Computed values

formula	space group	case	measured	method	result
InSc2AlO6	R3, rhombohedral	+1.5% biaxial strain parallel to (0001), zero out-of-plane strain	-	DFT-PBEsol	reciprocal of the direction-averaged inverse hole effective mass 1.180 mₑ; average in-plane stress (tensile positive) 6.809 GPa
Rh2IrZnAl2	P4/mmm, tetragonal	-	-	DFT-r2SCAN	heat of formation -0.95 eV per atom
rock-salt TiN	Fm-3m	-	plasma energy 7 eV	DFT-r2SCAN	density of states within about 0.4 eV of the Fermi energy 0.408 states/eV per atom; ħω_p (directional average) 7.863 eV; ρ0λ averaged over transport directions 6.006 10⁻¹⁶ Ω m²
MnAlVO4	Imma	-	-	r2SCAN+U	average volume per atom 10.5 A^3/atom
c-BP	-	at 10 GPa	BP (F-43m) at ambient pressure: band gap 2.0 eV (300 K)	DFT-r2SCAN	computed energy gap 1.33 eV
AuCu3-type PrSn3	-	-	-	DFT-PBE	calculated density 7.45 g/cm³; energy relative to the most stable decomposition products 0 meV atom⁻¹; DOS at EF 0.66 per eV per atom
double perovskite K2AgSbCl6	-	-	-	r2SCAN+rVV10	total magnetic moment per atom 0.00 Bohr magnetons per atom
Ba2BeSi3	P-6m2	-	-	DFT-r2SCAN	heat of formation -0.32 eV per atom
KCuMnS3	Cmcm, orthorhombic	-	-	DFT-r2SCAN	total magnetic moment per atom 0.52 Bohr magnetons per atom
rutile GeO2	P42/mnm	+1% biaxial strain in the (001) plane	GeO2 (rutile type, P42/mnm): bulk modulus 265 GPa (K' fixed at 4, high-pressure X-ray diffraction)	DFT-PBEsol	bulk modulus B 209 GPa
YInO3	R-3, rhombohedral	-	YInO3 (P63cm): volume 13.86 Å³/atom (diffraction)	DFT-r2SCAN	average volume per atom 13.6 A^3/atom
Pb3TiO6	P4bm, tetragonal	-	-	DFT-r2SCAN	calculated density 8.53 g/cm³; energy relative to the most stable decomposition products 40 meV atom⁻¹; E_coh 4.80 eV per atom
RhO2	P42/mnm	-3% biaxial strain in the (110) plane	unstrained RhO2 (P42/mnm): a = 4.487, c = 3.089 Å (powder X-ray diffraction); unstrained RhO2 (tetragonal, P42/mnm): density 7.2 g/cm³ (298 K)	DFT-PBEsol	lattice parameter a 4.440 Å; cell length c 2.986 Å; calculated density 7.619 g/cm³; mean distance to the closest neighbouring atom 1.905 Å; shortest Rh–neighbor distance in the first coordination shell 1.872 Å; longest Rh bond length in the first coordination shell 1.955 Å
LiAgCl2	R3m, rhombohedral	-	-	DFT-PBEsol	average volume per atom 22.9 A^3/atom
SnHfS4	P-3m1, trigonal	-	-	PBE+D3(BJ)	wavenumber of the lowest-lying optical phonon at the Brillouin zone centre (negative if imaginary) 24.21 1/cm
Ba4Bi2S	I-42d, tetragonal	-	-	DFT-PBE	calculated density 5.80 g/cm³; energy relative to the most stable decomposition products 48 meV atom⁻¹; E_coh 3.48 eV per atom